Computed values

| formula | space group | observed | functional | remark | result |
|---|---|---|---|---|---|
| Ba₅Se₃Cl₄ | R3̄m | - | r2SCAN, of the electrons alone | - | double refraction 0.065; refractive index (RI) 1.941 |
| NiAs-type CoSe | P6₃/mmc | density = 7.65 g/cm³ (NiAs type), cohesive energy = 721 kJ/mol (heats of formation) | r2SCAN | - | theoretical density 7.31 g/cc; decomposition energy (negative if stable) 85 meV/atom; atomisation energy per atom 3.85 eV per atom; N(EF) 0.51 per eV per atom |
| Na2CuP | Cmcm | - | r2SCAN | - | electron effective mass for density of states calculations 0.441 m_0; minimum directional electron effective mass 0.116 m_0; electron effective mass in the heaviest direction 1.004 m_0; CB to CB+1 separation ΔE at the CBM k-point 0.21 eV; hole density-of-states effective mass 0.935 m_0; effective hole mass mh* along the direction of smallest mass 0.47 m_0 |
| NiCuTlF₆ | F4̄3m | - | r2SCAN+U | - | maximum local moment m_max 1.65 Bohr magnetons; magnetization 0.00 T; magnitude of the spin polarization at the Fermi level 81 % |
| 45% SnO₂-alloyed GeO₂ (dopant: Al at 10^20/cm³, T_growth: 700 °C, anion share: 1, hydrogen pressure during growth: 10^−4 bar) | - | - | VASP (PBEsol) | hydrogen from H2 or its compound with the anion, whichever gives it the lower chemical potential | EF at 300 K 0.00709 eV; log10 of the number of compensating elementary charges per cm³ 14.39; supersaturation of the dopant 0.167 eV |
| Cu₂YKO₄ | P4/mmm | - | r2SCAN, harmonic | - | upper-to-lower edge frequency ratio of the lowest phonon band gap (r2SCAN, 1 if no gap) 1; maximum phonon frequency (r2SCAN) 592 cm^-1; lowest zone-centre optical mode frequency calculated with r2SCAN (negative if imaginary) 123 cm^-1 |
| B2 ReTi | - | volume = 15.16 Å³/atom (diffraction) | PET-OMAD-S (machine-learned potential) | - | volume 15 Å3/atom |
| IrReTa₂ | Fm3̄m | - | r2SCAN | - | theoretical density 19.02 g/cc; decomposition energy (negative if stable) 190 meV/atom; atomisation energy per atom 8.03 eV per atom; N(EF) 0.91 per eV per atom |
| (010)-oriented RhBa surface | Cmcm | - | r2SCAN | - | surface energy per unit area 0.3 J/m2 |
| Bi₂S₃ | Pnma | formation enthalpy = -143.1 kJ/mol (bismuthinite) | r2SCAN+D4 | - | formation enthalpy -0.4 eV per atom |
| BeLiB | P2₁/m | - | r2SCAN | - | theoretical density 1.40 g/cc; atomisation energy per atom 3.99 eV per atom; N(EF) 0.10 per eV per atom |
| Al₆Fe₃Nb | P4mm | - | r2SCAN | - | theoretical density 5.26 g/cc; atomisation energy per atom 4.42 eV per atom; N(EF) 0.061 per eV per atom |